EuAuSi in Imm2
functional: DFT (r2SCAN)
bulk elastic modulus: 80 GPa

RuSe2 in Pa-3
functional: PET-OMAD-S (machine-learned potential)
bulk elastic modulus: 144 GPa

1T-PdTe2, at p = 2 GPa
functional: DFT-PBEsol
bulk elastic modulus: 83 GPa
expt.: PdTe2 (trigonal layered CdI2-type, P-3m1): bulk modulus = 59 GPa (powder, 300 K, high-pressure XRD)

Be2Mg5B13 in R-3m, #166
functional: DFT-PBE
bulk elastic modulus: 153 GPa

ZnPtSc in Cmcm, #63
functional: DFT (r2SCAN)
bulk elastic modulus: 133 GPa

MoVTaP3 in P3m1, #156
functional: DFT-PBEsol
bulk elastic modulus: 212 GPa

TcN in R3m, #160
functional: DFT (r2SCAN)
bulk elastic modulus: 272 GPa

CuRuTa2 in P4mm, #99
functional: DFT-PBEsol
bulk elastic modulus: 236 GPa